First-principles data

monoclinic Pt4Ni5 [C2/m], no spin / DFT-PBEsol / DOS within ~0.4 eV of EF: 1.907 states/eV per atom / energy with respect to the ferromagnetically initialized state: 30.38 meV per Ni atom
tetragonal C9H8N2S [P43] / r²SCAN+rVV10 / first-order pressure coefficient of the electronic gap: -64.2 meV/GPa / computed dE_g/d ln V: 0.83 eV / computed volume deformation potential of the minimum direct band gap: 0.96 eV / bulk modulus of elasticity: 12.9 GPa
monoclinic SrCaO4 [C2] / DFT-PBEsol / computed Eg^dir: 3.465 eV
tetragonal WRu2Ni [P4/mmm], +2% uniaxial strain along [001], other dimensions held / DFT-r2SCAN / average nearest-neighbor distance ⟨dNN⟩: 2.665 angstrom / minimum first-shell distance around Ru: 2.665 angstrom / longest center-to-vertex distance in the Ru coordination polyhedron: 2.702 angstrom
I-42d CuAlS2(101) on Pnma Ca2SiO4(010) / r²SCAN+rVV10 with HSE06 band edges / valence-band edge of CuAlS2 above that of Ca2SiO4: 2.95 eV / conduction-band edge of CuAlS2 above that of Ca2SiO4: 0.15 eV
film of monoclinic TiO(20-1) on B1 MgO(100) / r²SCAN+rVV10 / minimum interfacial distance: 2.02 angstrom / interface dipole potential: 1.83 eV
orthorhombic Mo5W3 [Cmmm] / DFT-PBEsol / e-ph coupling constant: 0.365 / electronic mean free path ℓ at 300 K: 13.48 nm
hexagonal Y8Ir [P-62m] / DFT-r2SCAN / computed band gap in the presence of spin-orbit coupling: 0.00 eV
orthorhombic hafnium(IV) oxide [Pbcn], +0.75% uniaxial strain along [001] / evGW@r²SCAN / computed Eg^dir: 7.345 eV [lab value: unstrained HfO2 (monoclinic, P21/c): smallest direct gap 5.61 eV (powder, 300 K, diffuse reflectance)]
monoclinic LaCoF5 [C2/c] / r²SCAN+U / net spin moment: 0.00 μB/atom
RuNi4Ga5 [P4/mmm], (110) surface, 8.3 Å film / r²SCAN-L / DOS within ~0.2 eV of EF: 0.588 states/eV per atom
orthorhombic CH3Cl [Cmc21] / r²SCAN+D3(BJ) / frequency of the lowest Γ-point optical mode (negative values denote imaginary frequencies): 72.40 1/cm